First-principles data

r2SCAN+rVV10 run on MgHg3Te4 (space group I-42m) finished: vibrational contribution to the free energy at 50 K = 16 meV/atom, vibrational contribution to the free energy at 100 K = 6 meV/atom, vibrational contribution to the free energy at 200 K = -30 meV/atom, vibrational contribution to the free energy at 298 K = -76 meV/atom, vibrational contribution to the free energy at 600 K = -264 meV/atom, vibrational contribution to the free energy at 1000 K = -572 meV/atom
HSE run on RbLi3S2 (space group C2/m), +1.5% (100) biaxial strain finished: unit-cell edge length a = 15.93 angstrom, b-axis lattice constant = 4.208 angstrom, c-axis length = 8.382 angstrom, crystal density = 2.238 g/cm3, mean nearest-neighbour (NN) spacing = 2.519 angstrom, shortest Li–neighbor distance in the first coordination shell = 2.292 angstrom
r²SCAN run on Sc5TiAu4 (space group P4/mmm) finished: DOS(EF) (with SOC) = 0.71 per eV per atom
r²SCAN run on CaY2Zn2 (space group Cmcm) finished: ωp = 2.94 eV, rms Fermi velocity ⟨v_F²⟩^(1/2) = 3.52 ×10⁵ m/s, ρ0λ product = 21.6 ×10⁻¹⁶ Ω m², minimum plasma energy ħω_p = 1.88 eV, maximum Drude plasma frequency = 3.89 eV, figure of merit ρλ along the optimal transport axis = 14.1 ×10⁻¹⁶ Ω m²
r2SCAN+rVV10 run on Pd (111)/BaNiO3 (10-10) (remark: this method failed a lab check: work of separation) finished: work of interfacial separation = 0.953 J/m²
GGA-PBEsol run on V3Pb (space group Cmcm) finished: lowest zone-center optical phonon frequency (negative if imaginary) = -165.5 cm^-1
GGA-PBEsol run on EuAg2Si2 (space group I4/mmm), +1.6% (110) biaxial strain finished: unit-cell edge length a = 4.216 angstrom, c-axis length = 10.68 angstrom, crystal density = 7.422 g/cm3, mean nearest-neighbour (NN) spacing = 2.599 angstrom, shortest Eu–neighbor distance in the first coordination shell = 3.160 angstrom, longest Eu–X distance (X = first-shell neighbor) = 3.401 angstrom; vs experimental value: unstrained EuAg2Si2 (I4/mmm): a = 4.309, c = 10.49 Å (diffraction)
r²SCAN run on K5SiO4(OH) (space group C2/m) finished: formation energy per atom = -2.0 eV atom⁻¹
rSCAN run on AcCuTeO6 (space group P312) finished: CBM effective mass = 1.43 m_e
r²SCAN run on Hf2Ti5In5 (space group C2/m) finished: D(EF) = 0.50 per eV per atom
r2SCAN+rVV10 with HSE06 band edges run on Cd5TeS4 (space group I-4m2), sulfur-on-cadmium antisite defect (S(Cd)), Wyckoff 4e, x = 0, y = 0, z = 0.19 finished: zero-phonon line energy E_ZPL for capture of a hole by the defect with charge -2 = 1.13 eV, lattice reorganization energy λ (h⁺ capture, initial q = -2) = 0.25 eV, average phonon energy for hole capture in charge state -2 = 21 meV, lower bound on the electron–phonon coupling strength (Huang–Rhys S) for hole capture at defect charge -2 = 11.6, ΔEb (classical, nonradiative hole capture, q = -2) = 0.80 eV, PL peak position for radiative hole capture by the -2 charge state = 0.89 eV
r²SCAN run on MnIr3 (space group Pmmn) finished: largest sphere-integrated spin magnetic moment = 3.40 μB
r2SCAN+rVV10 run on CsPdHCl6 (space group P-1) finished: distance to the convex hull = 45 meV/atom, cohesive energy of the solid = 2.74 eV atom⁻¹, crystal density = 3.39 g/cm3
r²SCAN run on BaGe(BO3)2 (space group R-3) finished: bulk modulus B = 123 GPa
r2SCAN with spin–orbit coupling run on wurtzite-derived Zn3MoN4, holes finished: S (600 K, doping 1e+18 cm⁻³) = 678 μV K⁻¹, S (600 K, doping 1e+19 cm⁻³) = 480 μV K⁻¹, S (600 K, doping 1e+20 cm⁻³) = 290 μV K⁻¹, S (600 K, doping 1e+21 cm⁻³) = 139 μV K⁻¹
r²SCAN run on Ag5TeO4 (space group C2/m) finished: imaginary dielectric function ε2 (interband only) at 0.5 eV = 0.49, imaginary dielectric function ε2 (interband only) at 0.75 eV = 3.7, imaginary dielectric function ε2 (interband only) at 1 eV = 9.4, imaginary dielectric function ε2 (interband only) at 1.25 eV = 5.6, imaginary dielectric function ε2 (interband only) at 1.5 eV = 4.4, imaginary dielectric function ε2 (interband only) at 2 eV = 3.2